Computed values

With DFT (r2SCAN), we obtain for ScGaO3 [R-3] a phonon entropy S_ph(50 K) of 2.5 J/(mol K), a phonon entropy S_ph(100 K) of 14.5 J/(mol K), a phonon entropy S_ph(200 K) of 50.0 J/(mol K), a phonon entropy S_ph(298 K) of 83.5 J/(mol K), a phonon entropy S_ph(600 K) of 158.5 J/(mol K) and a phonon entropy S_ph(1000 K) of 219.0 J/(mol K). With r2SCAN+rVV10, we obtain for BaB₂Se₄ [Cc] a phonon entropy S_ph(50 K) of 38.5 J/(mol K), a phonon entropy S_ph(100 K) of 91.0 J/(mol K), a phonon entropy S_ph(200 K) of 168.7 J/(mol K), a phonon entropy S_ph(298 K) of 223.3 J/(mol K), a phonon entropy S_ph(600 K) of 333.2 J/(mol K) and a phonon entropy S_ph(1000 K) of 418.6 J/(mol K). When unstrained Nb (bcc, Im-3m) is measured, the Sommerfeld coefficient is 7.79 mJ/(mol K²). Calculations on niobium (Nb) [Im3̄m] ([001] axis strained uniaxially by +0.75%) with PBEsol+DMFT yield a Sommerfeld coefficient γ of 3.886 mJ/(mol K²). Calculations on intermetallic Ba₃Pt₄Ga₄ [Cmcm] with DFT (r2SCAN) yield a distance to the convex hull of 56 meV/atom, a cohesive energy E_c of 4.52 eV atom⁻¹, a DOS at E_F of 0.41 per eV per atom, a bare Sommerfeld coefficient of 10.7 mJ/(mol K²), a volumetric mass density of 9.29 g/cm^3 and an energy of formation including the spin-orbit interaction of -0.837 eV atom⁻¹. With DFT (r2SCAN), we obtain for intermetallic MgPt₃Ga₃ [R3̄] a distance to the convex hull of 25 meV/atom, a cohesive energy E_c of 4.61 eV atom⁻¹, a DOS at E_F of 0.26 per eV per atom, a bare Sommerfeld coefficient of 4.20 mJ/(mol K²), a volumetric mass density of 11.93 g/cm^3 and an energy of formation including the spin-orbit interaction of -0.689 eV atom⁻¹. Calculations on NaSr3NbO6 [R-3c] with DFT (r2SCAN) yield a C_V,m at 50 K of 42 J/(mol K), a C_V,m at 100 K of 112 J/(mol K), a C_V,m at 200 K of 194 J/(mol K), a C_V,m at 298 K of 229 J/(mol K), a C_V,m at 600 K of 261 J/(mol K) and a C_V,m at 1000 K of 270 J/(mol K). With DFT (r2SCAN), we obtain for the lanthanum platinum oxide LaPtO₃ [Pbcm] a phonon entropy S_ph(50 K) of 12.5 J/(mol K), a phonon entropy S_ph(100 K) of 38.5 J/(mol K), a phonon entropy S_ph(200 K) of 86.5 J/(mol K), a phonon entropy S_ph(298 K) of 124.0 J/(mol K), a phonon entropy S_ph(600 K) of 202.0 J/(mol K) and a phonon entropy S_ph(1000 K) of 263.0 J/(mol K). With DFT (r2SCAN), we obtain for intermetallic Ba₂Ir₂In₃Sn [Cm] a distance to the convex hull of 3 meV/atom, a cohesive energy E_c of 4.13 eV atom⁻¹, a DOS at E_F of 0.45 per eV per atom, a bare Sommerfeld coefficient of 8.48 mJ/(mol K²), a volumetric mass density of 8.80 g/cm^3 and an energy of formation including the spin-orbit interaction of -0.520 eV atom⁻¹. Calculations on intermetallic PrGa₂Al₂ [I4/mmm] with DFT (r2SCAN) yield a distance to the convex hull of 1 meV/atom, a DOS at E_F of 0.41 per eV per atom, a bare Sommerfeld coefficient of 4.80 mJ/(mol K²) and a volumetric mass density of 5.60 g/cm^3. Calculations on the manganese gallium fluoride MnGa₂F₆ [C2/c] with r2SCAN+U yield a phonon entropy S_ph(50 K) of 32.4 J/(mol K), a phonon entropy S_ph(100 K) of 87.3 J/(mol K), a phonon entropy S_ph(200 K) of 182.7 J/(mol K), a phonon entropy S_ph(298 K) of 253.8 J/(mol K), a phonon entropy S_ph(600 K) of 396.9 J/(mol K) and a phonon entropy S_ph(1000 K) of 508.5 J/(mol K). With r2SCAN, quasi-harmonic to first order, at constant pressure, with the electrons' part, if any, we obtain for Zn₂Ge₃O₈ [P4₃32] a constant-pressure heat capacity C_p at room temperature computed with the r2SCAN functional of 234 J/(mol K). Calculations on Co21Ge2B6 [Fm-3m] with DFT (r2SCAN) yield an isobaric heat capacity at room temperature of 652 J/(mol K), a mass-specific heat capacity at room temperature of 0.450 J/g·K and an electronic specific heat C_el of 20 J/(mol K). Calculations on Zn5TeSe4 [I-4m2] with r2SCAN+rVV10, harmonic, at constant volume yield an isochoric heat capacity at 298 K from r2SCAN harmonic lattice dynamics of 237 J/(mol K). Experimentally, Ni3In (P63/mmc) has a Sommerfeld coefficient of 51.6 mJ/(mol K²) (with the phonons' share taken from Ni₃Sn, at a low temperature, from the heat capacity, on a sintered polycrystal). With PBEsol+DMFT, we obtain for hexagonal Ni₃In (P = 16 GPa) a Sommerfeld coefficient γ of 23.120 mJ/(mol K²). With r2SCAN+U, we obtain for 8H-barium manganite (BaMnO3) a phonon entropy S_ph(50 K) of 9.0 J/(mol K), a phonon entropy S_ph(100 K) of 29.0 J/(mol K), a phonon entropy S_ph(200 K) of 70.0 J/(mol K), a phonon entropy S_ph(298 K) of 105.0 J/(mol K), a phonon entropy S_ph(600 K) of 181.0 J/(mol K) and a phonon entropy S_ph(1000 K) of 242.0 J/(mol K). With DFT (r2SCAN), we obtain for amorphous Fe77B13Mo10 (remark: a learned potential made the glass) a vibrational entropy (300 K) of 3.27 k_B per atom and a ZPE of 43.5 meV/atom.